When C2H9N4O4As (Cc, No. 9) (at 1 GPa) is calculated with r²SCAN+D3(BJ), the cell volume per atom is 9 Å³ per atom.
We ran r²SCAN+rVV10 on CH6N8O5 (P2_1/m, No. 11) and found that its cell volume per atom is 9 Å³ per atom. As measured, CH6N8O5 (P21/m) has a volume of 9.95 Å³/atom (100 K, diffraction).
We ran r²SCAN+rVV10 on Pb2OICl (Cmme, No. 67) and found that its cell volume per atom is 27 Å³ per atom.
We ran r²SCAN+rVV10 on Sn3Se7 (P1, No. 1) and found that its cell volume per atom is 27 Å³ per atom.
When Co5Ir (C2/m) is calculated with r2SCAN, the cell volume per atom is 12 Å³ per atom.
We ran r²SCAN+rVV10 on phosphorus pentaselenide (Fdd2, No. 43) and found that its cell volume per atom is 29 Å³ per atom. Measurements on P2Se5 (P21/c) find a volume of 26.97 Å³/atom (295 K, diffraction).
We ran r²SCAN+rVV10 on NpTl3Sb3S8 (R-3m, No. 166) and found that its cell volume per atom is 27 Å³ per atom.
We ran r²SCAN+rVV10 on C8H12ClCu (P-1, No. 2) and found that its cell volume per atom is 9 Å³ per atom. As measured, it has a volume of 9.85 Å³/atom (173 K, diffraction).
We ran PET-OMat-S (machine-learned potential) on Ti3WSi3Ge (Pm, No. 6) and found that its cell volume per atom is 15 Å³ per atom.
When FeFrF3 (C2/m, No. 12) is calculated with r²SCAN+U, the cell volume per atom is 18 Å³ per atom.
We ran r²SCAN+U on Co2Fe3NbP6O24 (R3, No. 146) and found that its cell volume per atom is 12 Å³ per atom.
We ran r²SCAN+U on VIrO3 (P-1, No. 2) and found that its cell volume per atom is 11 Å³ per atom.